First-principles data

Sc2Ag2AlIn (space group Pm) / DFT-LDA / mean density of states in a window of roughly ±0.4 eV centred on EF: 0.705 states/eV per atom
dirhodium trisulfide (Rh2S3) (space group Pbcn) / r²SCANh / calculated electronic band gap: 1.1 eV; vs observed: band gap 0.8 eV (300 K, thermal activation)
BaCa2CoF8 (space group P2/m) / r²SCAN+U / E_above_hull: 102 meV per atom / mass per unit volume: 4.16 g cm⁻³
Bi2InO4Cl (space group P4/mmm) / r²SCAN shifted to the HSE06 gap / E_onset (direct absorption, α = 1/μm): 3.11 eV / calculated absorption onset relative to the band gap: 0.55 eV / E_onset (direct absorption, α = 10/μm): 4.68 eV / α_direct at λ = 589 nm: 0.00 per μm / ideal solar conversion efficiency of a 0.5 micron thick PV cell without phonon-assisted absorption: 2.4 %
Pb(N3)Br (space group Pnma) / DFT (r2SCAN) / volume per atom: 19 Å³/atom
tetragonal Cu2HgGeS4(110) with a trigonal SrMg2As2(0001) overlayer / r²SCAN+rVV10 with HSE06 band edges / hole barrier from SrMg2As2 into Cu2HgGeS4: 0.38 eV / electron barrier from Cu2HgGeS4 into SrMg2As2: 1.16 eV
CuSn4 (space group P3121) / hybrid DFT (HSE06) / calculated electronic band gap: 0.0 eV
spinel cadmium indium selenide (space group Fd-3m), temperature: 300 / Boltzmann equation in r²SCAN+rVV10 / κl,avg (300 K, phonon BTE, r2SCAN): 2.84 W/(m·K) / minimum principal component of κph(300 K) from the BTE at the r²SCAN level: 2.84 W/(m·K) / max/min LTC anisotropy at 300 K (DFT-r2SCAN + BTE): 1.00 / mean phonon Γ/ω at 300 K (r2SCAN BTE): 3.36 % / r2SCAN BTE coherent share of κ_lat at 300 K: 10.60 %
Ta2V0.25Mg0.75O6 (space group P42/mnm), random alloy / r²SCAN+U / mixing enthalpy ΔH_mix: 0.1 meV per atom / enthalpic interaction parameter: 0.005 eV per shared site / mass per unit volume: 7.88 g cm⁻³ / excess volume relative to Vegard's law: 0.0 %
AgTe2Se (space group I4/mmm) / r²SCAN+rVV10 / unscreened intraband plasma energy: 6.98 eV / smallest principal Drude plasma energy ħω_p: 6.41 eV / lowest bulk plasmon energy: 3.09 eV / width Δ(ħω) of the transparency band above the plasmon: 0.00 eV / −ε1/ε2 at 633 nm: 3.5 / solar absorptance αs (opaque): 16 %
Fe2RhCu (space group P4/mmm) / hybrid DFT (HSE06) / calculated electronic band gap: 0.0 eV
ordered Mg0.2Cd0.8Te (space group R3m) / r²SCAN+rVV10 / frequency of the highest phonon mode: 277 1/cm / highest Γ-point LO phonon wavenumber: 277 1/cm / average phonon frequency ⟨ω⟩: 112 1/cm / TD derived from the average phonon frequency: 216 K / width of the largest phonon bandgap: 70 1/cm / zero-point energy (ZPE): 20.9 meV per atom
ZrNi2Au (space group I-4m2) / DFT (r2SCAN) / reflectivity at 450 nm: 56 % / reflectivity at 550 nm: 56 % / reflectivity at 633 nm: 54 % / reflectivity at 650 nm: 54 %
Sr2MnHfS5 (space group Cmc21) / DFT (r2SCAN) / gravimetric heat capacity at constant volume (298 K): 0.365 J/g·K
NdCuGa3 (space group I4mm) / DFT (r2SCAN) / real part of the dielectric constant at a wavelength of 633 nm: 0.90 / imaginary dielectric function ε2(633 nm): 32
I4/mmm KrF2(101) on F-43m ZnSe(110) / r²SCAN+rVV10 with HSE06 band edges / hole barrier from KrF2 into ZnSe: -2.22 eV / electron barrier from ZnSe into KrF2: 0.08 eV
NaCuHfS3 (space group P21/m) / DFT (r2SCAN) / size of the Cu NMR quadrupolar coupling CQ: 10.4 MHz / highest nuclear quadrupole resonance frequency of copper: 5.23 MHz / electric field gradient (EFG) Vzz at hafnium nuclei: 5.54 ×10²¹ V/m² / EFG asymmetry parameter η at the Hf site: 0.97 / size of the Hf NMR quadrupolar coupling CQ: 451 MHz / highest nuclear quadrupole resonance frequency of hafnium: 86.8 MHz
Mg3PdGa2Al3 (space group P-62m) / DFT (r2SCAN) / volume per atom: 18 Å³/atom
InAlAs (In content 18.75%)/GeSn (Sn content 12.5%) grown on Ge(110) / HSE06 with spin–orbit coupling (remark: this method failed a lab check: barrier for electrons) / electron barrier from In0.1875Al0.8125As into Ge0.875Sn0.125: -0.272 eV
In5Ga4 (space group C2/m) / DFT (r2SCAN) / shortest Ga–Ga distance: 2.61 angstrom / NN In–Ga separation: 2.88 angstrom
Sc2WOs3 (space group P63/mmc) / DFT (r2SCAN) / logarithmic average phonon frequency ω_log in r2SCAN: 11.6 meV / clean-limit London penetration depth (r2SCAN): 68 nm / intrinsic coherence length ξ0 from r²SCAN: 35 nm / relative spread of the superconducting gap Δk across the Fermi surface in r2SCAN: 57 % / twice the first moment of the Eliashberg function α²F(ω) in r2SCAN: 190 meV²
VMoIr2 (space group P4/mmm) / DFT (r2SCAN) / CIELAB lightness L*: 83 / CIELAB a*: -2 / b* (CIELAB color): 0.00 / CIELAB chroma C*: 2
scheelite-type CaMoO4 (space group I41/a), +1% biaxial strain in the (001) plane / DFT (PBEsol) / static k value: 12; vs observed: unstrained CaMoO4 (scheelite, I41/a): static permittivity 9.5 (ceramic, microwave, 2% Mo excess, sintered at 1000 C)
Cu2MgSe2 (space group Pnnm) / DFT (r2SCAN) / hole mass along the b-axis: 0.90 m_e / hole effective mass along the c axis: 1.3 m_e / effective hole mass parallel to a: 1.5 m_e